Simulation summary

We ran r²SCAN on Ti6Al2P (P-62m) and found that its shear modulus is 76.8 GPa, its Young's modulus is 193 GPa, its Poisson ratio is 0.26, its density is 4.24 g/cm³, its hydrostatic bulk modulus is 133 GPa and its universal anisotropy index is 0.44.
We ran r²SCAN on a neutral vacant Ge site in ordered Ge₀.₁₂₅Si₀.₈₇₅O₂ (P3₁21) (Ge-rich growth conditions) and found that its change of net moment is 0.0 μB.
We ran r2SCAN with HSE06 band edges on F on the O site in sodalite-type tetracalcium trialuminate (on the 2a site, fractional coordinates 0, 0, 0) (remark: further charges may be stable) and found that its unpaired electrons (charge +1) is 0.00 and its unpaired electrons (charge 0) is 1.
We ran HSE06 on C₁₂H₈N₄NiO₂ (P2₁/c) and found that its calculated band gap is 3.04 eV.
When magnesium germanium nitride (Cm) is calculated with r²SCAN, the hole mass (along b) is 0.49 m_e and the hole mass (at 2° from a) is 14 m_e.
When Ba₂CuO₃ (Immm) (-0.8% equibiaxial strain in (001)) is calculated with r²SCAN, the lattice constant a is 3.766 Å, the lattice constant b is 4.084 Å, the lattice constant c is 13.15 Å, the density is 6.341 g/cm³, the mean distance to the nearest neighbour is 2.200 Å and the shortest distance from Cu to its first shell of neighbours is 1.929 Å.
When I4mm BaSrTi₂O₆ (100) [perovskite (110)] with a P4₂/mnm IrO₂ (100) overlayer is calculated with r2SCAN+rVV10 with HSE06 band edges (remark: this method failed a lab check: a barrier's change between two metals on one substrate), the electron barrier is 0.87 eV and the hole barrier is 2.44 eV.
We ran r²SCAN on CsRbZrF₆ (P3̄1c) and found that its energy of formation is -3.64 eV/atom.
When IrPd₂ (I4/mmm) (at 12 GPa) is calculated with PET-MAD-S 1.6 (machine-learned potential), the volume is 13.9 Å³/atom.
We ran r²SCAN on Na₃CeSb₂S₆ (C2/m) and found that its site moments (Ce) is 1.00 μB.
We ran r2SCAN+rVV10 on P6₃/mmc Os (0001) on a Pm3̄m YB₆ (111) substrate and found that its work of separation is 3.47 J/m², its shortest distance across is 2.16 Å and its contact potential is 1.19 eV.
When Br on S's site in CoAsS (Pmn21) (in the growth that favours it most) is calculated with r2SCAN with HSE06 band edges (remark: further charges may be stable), the formation energy with Fermi level in mid gap is 1.87 eV.
When Hg₃GaAsSCl₄ (P6₃mc) is calculated with r2SCAN+rVV10, the field gradient Vzz (Ga) is 2.47 ×10²¹ V/m², the field gradient's asymmetry (Ga) is 0.00, the quadrupole coupling size (Ga) is 10.2 MHz, the highest NQR line (Ga) is 5.11 MHz, the field gradient Vzz (As) is -3.27 ×10²¹ V/m² and the field gradient's asymmetry (As) is 0.00.
We ran r²SCAN on paratellurite (tellurium dioxide) and found that its band edge's slope at 300 K (valence edge at a fixed lattice) is 0.42 meV/K, its band edge's zero point shift (valence edge at a fixed lattice) is 230 meV and its band edge's shift at 300 K (valence edge at a fixed lattice) is 309 meV.
We ran r²SCAN on Pd₁₂Au₆In (R3̄) and found that its states at the Fermi level per eV per atom of its element (Pd 4d) is 1.01, its states at the Fermi level per eV per atom of its element (Au 5d) is 0.19, its states at the Fermi level per eV per atom of its element (In 5s) is 0.052 and its states at the Fermi level per eV per atom of its element (In 5p) is 0.14.
When SmPd₂Ge (Pnma) is calculated with r²SCAN, the mean ε2 of the transitions between bands from 800 to 2500 nm is 31.6, the mean absorption of a small sphere in water from 700 to 1350 nm is 4.6 μm² per μm³ and the mean absorption of a small sphere in water from 400 to 700 nm is 16.4 μm² per μm³.
When Ti₆FeRu₅ (Immm) is calculated with r²SCAN, the net moment is 0.00 μB/atom.
We ran SCAN0 on CdI2-type germanium diiodide (P3̄m1) and found that its calculated band gap is 3.31 eV. In experiments on GeI2 (P-3m1), the band gap is 2.59 eV (optical measurement).
We ran PBEsol on KRbTl₂O₂ (Cm) and found that its static permittivity is 10.3.
When Pt₅Al (Cmmm) is calculated with r²SCAN, the mean Bader charge (Pt) is -0.45 e and the mean Bader charge (Al) is 2.24 e.
We ran r²SCAN on ScNiPdIn (F4̄3m) and found that its states at the Fermi level is 0.53 per eV per atom.
When C₃H₁₂CuN₂O₉S (P1̄) is calculated with r2SCAN+rVV10, the energy above hull is 94 meV/atom, the cohesive energy is 4.22 eV/atom and the density is 2.08 g/cm³.
We ran r2SCAN+U on Mn₅Fe₄O₁₂ (P1̄) and found that its energy above hull is 8 meV/atom and its density is 4.90 g/cm³.
When ScPt2In (P63/mmc) is calculated with r²SCAN, the shear modulus is 28.8 GPa, the Young's modulus is 81.2 GPa, the Poisson ratio is 0.41, the density is 12.3 g/cm³, the hydrostatic bulk modulus is 149 GPa and the universal anisotropy index is 2.8.
When Y₃ScAl₄Ge₄ (Cm) is calculated with PBEsol, the bulk modulus is 89 GPa.
We ran r²SCAN on TaRh₆Zn₅ (Cmmm) (remark: metallic, and in good metals electrons carry most of the heat) and found that its bulk over shear modulus is 2.46, its longitudinal sound speed is 5.29 km/s, its transverse sound speed is 2.71 km/s, its mean sound speed is 3.04 km/s, its Debye temperature is 378 K and its minimum lattice thermal conductivity is 1.0 W/(m K).
When PbMnO(BO3) (Pnma) is calculated with r2SCAN+U, the electron mass (along c) is 1.2 m_e, the electron mass (along b) is 1.3 m_e and the electron mass (along a) is 1.4 m_e.
When RbPbHgBr₅ (C2/c) is calculated with r2SCAN+rVV10, the calculated least direct gap with spin-orbit coupling is 2.25 eV.
We ran PBEsol on InAl₃P₃Sb (Amm2) and found that its lowest optical phonon at the zone centre (negative if imaginary) is 13.65 cm⁻¹.
We ran r²SCAN on gadolinium oxyorthosilicate (C2/c) (remark: without LO-TO splitting) and found that its top optical phonon is 982 cm-1.
When La₂Mg₄RhAg (Amm2) is calculated with r²SCAN, the phonon-limited resistivity at 300 K is 48.0 μΩ cm.
We ran r2SCAN with spin–orbit coupling on ZnMn₄S₈ (R3̄m) and found that its spin magnetisation is 0.21 T.